First-principles data

| crystal | symmetry | functional | formation enthalpy [eV/atom] | lab value |
|---|---|---|---|---|
| CdI2-type GeS₂ | - | r2SCAN+D4 | -0.3 | GeS2 (P21/c): formation enthalpy -125 kJ/mol, or -0.431 eV per atom (at 298 K, by fluorine bomb calorimetry) |
| rubidium osmium molybdenum oxide (Rb₂Os₂Mo₆O₂₇) | P-3 | r2SCAN+U | -1.8 | - |
| lithium bismuth oxide (LiBiO₂) | Ibam | r2SCAN+rVV10 | -1.6 | - |
| GaSbO₃ | R3m | r2SCAN+rVV10 | -1.7 | - |
| barium copper telluride (BaCu₂Te₂) | Pnma | r2SCAN | -0.9 | - |
| CeLa₂O₄Cl₂ | I4/mmm | r2SCAN | -3.6 | - |
| BaNiHfSe3 | Cmcm | r2SCAN+rVV10 | -1.5 | - |
| holmium scandium oxide (Ho₃ScO₆) | R-3 | r2SCAN | -3.9 | - |
| RbCaAs | F-43m | r2SCAN+rVV10 | -0.6 | - |
| IrSbSe | Pca2₁ | r2SCAN | -0.5 | - |
| PtCd₄ intermetallic | Im-3m | r2SCAN | -0.3 | - |
| sodium manganese gold oxide (Na₃Mn₂AuO₆) | C2/m | r2SCAN+U+rVV10 | -1.6 | - |
| LaCoO3 | Pnma | r2SCAN | -2.5 | LaCoO3 (R-3c): formation enthalpy -1232 kJ/mol (powder, 298.15 K, acid solution calorimetry) |
| K4BaP2Se | I4/mcm | r2SCAN | -0.9 | - |
| Ti2CF2 | P-3m1 | r2SCAN+rVV10 | -2.4 | - |
| Cs₂SiTe₃ | C2/m | PBE | -0.7 | - |